HSE06 predicts that Na$_2$LuYO$_4$ (C2/c) has a mean atomic volume of 13.2 Å^3/atom.

r²SCAN gives cobalt distannide (Fm$\bar{3}$m) a total solar absorptance of a smooth, flat surface of 46 %, a plasmonic quality factor −ε$_1$/ε$_2$ at 633 nm of 0.00, an optical reflectivity at a wavelength of 633 nm of 54 % and a luminous transmittance T$_{lum}$ at a film thickness of 10 nm of 20 %.

r²SCAN gives Ba3Ce4O9 (R3) a density of 6.11 g/cm³, an energy relative to competing phases of 45 meV atom⁻¹, an atomisation energy per atom of 6.28 eV atom⁻¹ and a DOS(E$_F$) of 0.39 per eV per atom.

PBEsol+DMFT at 600 K, paramagnetic gives AcTiO$_3$ (R$\bar{3}$c) (double counting: following, kelvin: 600) a charge gap of the paramagnetic DMFT solution of 0.0 eV, a DMFT quasiparticle mass enhancement m*/m$_b$ of 2.1, a Sommerfeld constant per formula unit calculated within DMFT of 10.9 mJ/(mol K²), a DMFT long-time local moment along one axis in the paramagnetic state, maximum over sites of 0.5 Bohr magnetons and a largest unscreened (instantaneous) local moment along one axis within DMFT of 1.35 Bohr magnetons.

LDA predicts that CaMg$_2$Sb$_2$ (P$\bar{3}$m1) (at 3 GPa) has a mean atomic volume of 25.6 Å^3/atom. When CaMg2Sb2 (P-3m1) at ambient pressure is measured, the volume is 28.51 Å³/atom (diffraction).

r²SCAN predicts that CeSc2Si2H (I4/mmm) has a density of 4.37 g/cm³, an energy relative to competing phases of 70 meV atom⁻¹, an atomisation energy per atom of 4.69 eV atom⁻¹ and a DOS(E$_F$) of 1.01 per eV per atom.

r2SCAN+rVV10 gives Ti$_3$Pt$_2$Pb$_2$ (I4/mmm) (no spin) a density of 11.32 g/cm³, an atomisation energy per atom of 5.19 eV atom⁻¹ and a DOS(E$_F$) of 0.96 per eV per atom.

r2SCAN+rVV10 predicts that CsAgUS$_3$ (Cmcm) has a mean atomic volume of 27.2 Å^3/atom. In the lab, it shows a volume of 27.21 Å³/atom (153 K, diffraction).

PBEsol predicts that O3-NaRhO$_2$ has a bulk modulus K of 129 GPa.

PET-OMAD-S (machine-learned potential) predicts that Ga$_3$As$_2$Bi (I$\bar{4}$m2) has an isotropic shear modulus μ (Hill approximation) of 28.70 GPa, a Hill-averaged Young's modulus of 73.27 GPa, an elastic modulus C$_{11}$ of 97.20 GPa, an elastic modulus C$_{12}$ of 25.48 GPa, an elastic modulus C$_{13}$ of 41.30 GPa and an elastic modulus C$_{33}$ of 81.14 GPa.

PBEsol gives boron nitride (F$\bar{4}$3m) (-0.5% biaxial strain in the (111) plane) a lattice parameter along the a axis of 3.596 Å, a density of 3.545 g/cm³, an average nearest-neighbor distance ⟨d$_{NN}$⟩ of 1.555 Å, a smallest first-neighbour distance of boron of 1.555 Å, a largest B–ligand distance in the first coordination shell of 1.562 Å and an ε$_{zz}$ (z normal to the (111) plane) of 0.080 %. Measurements on unstrained BN (cubic (fcc), F-43m) find a = 3.615 Å. Measurements on unstrained BN (cubic (zincblende), F-43m) find a density of 3.5 g/cm³ (X-ray lattice constant).

PBE gives fluorite-type CoSi2 (Fm-3m) (remark: without LO-TO splitting) a highest Γ-point phonon frequency of 332 cm-1.